DFT results

According to r2SCAN with HSE06 band edges, Mg replacing In in ordered In<sub>0.25</sub>Ga<sub>0.75</sub>N (P-43m, no. 215) (remark: further charges may be stable) has a transition level above valence band (0/-1) of 0.46 eV and a transition level below conduction band (0/-1) of 1.68 eV.
In the lab, Nb3Sn (Pm-3n) shows a volume of 18.49 Å³/atom (diffraction). According to r2SCAN meta-GGA, A15 niobium stannide (Pm-3n, no. 223) has a volume of 19 Å³/atom.
At the r2SCAN meta-GGA level, Sr2CuZn4Ga3 (P-4m2) shows a nearest neighbours (Cu–Zn) of 2.51 Å, a nearest neighbours (Zn–Ga) of 2.51 Å and a nearest neighbours (Sr–Ga) of 3.32 Å.
According to r2SCAN+rVV10, C<sub>7</sub>H<sub>4</sub>BrN<sub>3</sub>O<sub>2</sub> (P2<sub>1</sub>/c, no. 14) has an energy above hull of 450 meV/atom, a cohesive energy of 5.00 eV/atom and a density of 2.05 g/cm³.
At the r2SCAN meta-GGA level, La2IrO6 (P212121) shows a net magnetic moment of 0.0 μB/atom.
At the r2SCAN meta-GGA level, C2S (P2<sub>1</sub>/m, no. 11) shows an elastic constant (C11) of 172 GPa, an elastic constant (C12) of 37.9 GPa, an elastic constant (C13) of 71.3 GPa, an elastic constant (C22) of 103 GPa, an elastic constant (C23) of 47.3 GPa and an elastic constant (C33) of 185 GPa.
At the r2SCAN meta-GGA level, Au4InSb (Cm) shows a permittivity at 633 nm (ε1) of -14 and a permittivity at 633 nm (ε2) of 21.
In experiments on PdCu3 (P4/mmm), the volume is 12.50 Å³/atom (diffraction). At the DFT (PBEsol) level, the Pd-Cu compound PdCu<sub>3</sub> (I4/mmm, no. 139) shows a volume of 12 Å³/atom.
According to r2SCAN meta-GGA, calcium gold silicide (CaAuSi) (P6<sub>3</sub>/mmc, no. 194) has a unscreened plasma energy of free electrons of 5.21 eV, a least unscreened plasma energy over polarisations of 3.32 eV, a lowest plasmon of 3.41 eV, a width of clear window above plasmon of 0.00 eV, a plasmonic quality −ε1/ε2 at 633 nm of 0.77 and a sunlight absorbed by an opaque piece of 42 %.
At the r2SCAN meta-GGA level, InAsO<sub>3</sub> (R3m, no. 160) (remark: signs depend on the cell's orientation) shows an ions' part of the Pockels coefficient (r33) of -0.72 pm/V, an ions' part of the Pockels coefficient (r22) of -0.91 pm/V, an ions' part of the Pockels coefficient (r51) of -0.13 pm/V and an ions' part of the Pockels coefficient (r13) of -0.17 pm/V.
According to HSE06+SOC, holes in yttrium niobium nitride (YNbN<sub>2</sub>) (P6<sub>3</sub>/mmc, no. 194) has a Seebeck coefficient at 600 K (doping 1e+18 per cm³) of 243 μV/K, a Seebeck coefficient at 600 K (doping 1e+19 per cm³) of 214 μV/K and a Seebeck coefficient at 600 K (doping 1e+20 per cm³) of 77 μV/K.
According to r2SCAN meta-GGA, the Sr-Ir-In compound SrIrIn<sub>4</sub> (Cmcm, no. 63) has a volume of 24 Å³/atom.